DFT results

1. carbon (C) (P6_3/mmc, No. 194): PET-MAD, harmonic (on a structure that the potential relaxed and DFT didn't) ratio of the lowest phonon gap's upper edge to its lower (1 if there is no gap) by a learned potential 1, zero-point energy by a learned potential 169.4 meV per atom, vibrational entropy at 298 K by a learned potential 6.5 J/(mol K), harmonic heat capacity at 298 K by a learned potential 8.6 J/(mol K); vs measured: C (diamond, Fd-3m): heat capacity = 6.03 J/(mol K) (293 K, CVD diamond); C (graphite, P63/mmc): standard entropy = 5.7 J/(mol K) (298.15 K, evaluated table of thermochemical data)
2. Sm3Hg5 (Cmcm): PET-OMat, harmonic, on a structure that the potential relaxed and DFT didn't ratio of the lowest phonon gap's upper edge to its lower (1 if there is no gap) by a learned potential 1, zero-point energy by a learned potential 12.7 meV per atom, vibrational entropy at 298 K by a learned potential 439.2 J/(mol K)
3. LaZnSbO (P4/nmm, No. 129), element: Sb: a learned potential, harmonic, on a structure that the potential relaxed and DFT didn't ratio of the lowest phonon gap's upper edge to its lower (1 if there is no gap) by a learned potential 1.34, zero-point energy by a learned potential 34.0 meV per atom, vibrational entropy at 298 K by a learned potential 137.2 J/(mol K), mean frequency of Sb's vibrations by a learned potential 116 cm⁻¹, root-mean-square displacement of Sb along one axis at 298 K by a learned potential 0.098 Å
4. ThB2P2O10 (Pc, No. 7): PET-MAD, harmonic, on a structure that the potential relaxed and DFT didn't ratio of the lowest phonon gap's upper edge to its lower (1 if there is no gap) by a learned potential 1.05, zero-point energy by a learned potential 101.7 meV per atom, vibrational entropy at 298 K by a learned potential 256 J/(mol K)
5. Tl2Cd3(CN2)4 (C2/m): a learned potential, harmonic, on a structure that the potential relaxed and DFT didn't ratio of the lowest phonon gap's upper edge to its lower (1 if there is no gap) by a learned potential 1.71, zero-point energy by a learned potential 89.6 meV per atom, vibrational entropy at 298 K by a learned potential 422 J/(mol K)
6. Ba2TaMoO6 (Fm-3m), element: Mo: PET-OMat, harmonic (on a structure that the potential relaxed and DFT didn't) ratio of the lowest phonon gap's upper edge to its lower (1 if there is no gap) by a learned potential 1.26, zero-point energy by a learned potential 54.0 meV per atom, vibrational entropy at 298 K by a learned potential 247 J/(mol K), harmonic heat capacity at 298 K by a learned potential 206 J/(mol K), mean frequency of Mo's vibrations by a learned potential 224 cm⁻¹, root-mean-square displacement of Mo along one axis at 298 K by a learned potential 0.051 Å
7. LiCa2IO6 (R-3, No. 148): a learned potential, harmonic, on a structure that the potential relaxed and DFT didn't ratio of the lowest phonon gap's upper edge to its lower (1 if there is no gap) by a learned potential 1.03, zero-point energy by a learned potential 69.0 meV per atom, vibrational entropy at 298 K by a learned potential 201 J/(mol K)
8. ThBC (C2/m, No. 12): PET-MAD, harmonic, on a structure that the potential relaxed and DFT didn't ratio of the lowest phonon gap's upper edge to its lower (1 if there is no gap) by a learned potential 1.79, zero-point energy by a learned potential 73.4 meV per atom, vibrational entropy at 298 K by a learned potential 65.1 J/(mol K)
9. KCu4Se4 (I4/m, No. 87), element: K: a learned potential, harmonic, on a structure that the potential relaxed and DFT didn't ratio of the lowest phonon gap's upper edge to its lower (1 if there is no gap) by a learned potential 1.12, zero-point energy by a learned potential 24.5 meV per atom, vibrational entropy at 298 K by a learned potential 370.8 J/(mol K), mean frequency of K's vibrations by a learned potential 101 cm⁻¹, root-mean-square displacement of K along one axis at 298 K by a learned potential 0.162 Å
10. TiSiTe (P4/nmm, No. 129): a learned potential, harmonic, on a structure that the potential relaxed and DFT didn't ratio of the lowest phonon gap's upper edge to its lower (1 if there is no gap) by a learned potential 1.1, zero-point energy by a learned potential 39.9 meV per atom, vibrational entropy at 298 K by a learned potential 84.9 J/(mol K)
11. PtCuBe4 (R3m): PET-MAD, harmonic (on a structure that the potential relaxed and DFT didn't) ratio of the lowest phonon gap's upper edge to its lower (1 if there is no gap) by a learned potential 1.16, zero-point energy by a learned potential 63.2 meV per atom, vibrational entropy at 298 K by a learned potential 123.0 J/(mol K), harmonic heat capacity at 298 K by a learned potential 117.0 J/(mol K)
12. ScGeH (Cmcm, No. 63), element: H: a learned potential, harmonic, on a structure that the potential relaxed and DFT didn't ratio of the lowest phonon gap's upper edge to its lower (1 if there is no gap) by a learned potential 2.5, zero-point energy by a learned potential 78.1 meV per atom, vibrational entropy at 298 K by a learned potential 64.2 J/(mol K), mean frequency of H's vibrations by a learned potential 896 cm⁻¹, root-mean-square displacement of H along one axis at 298 K by a learned potential 0.149 Å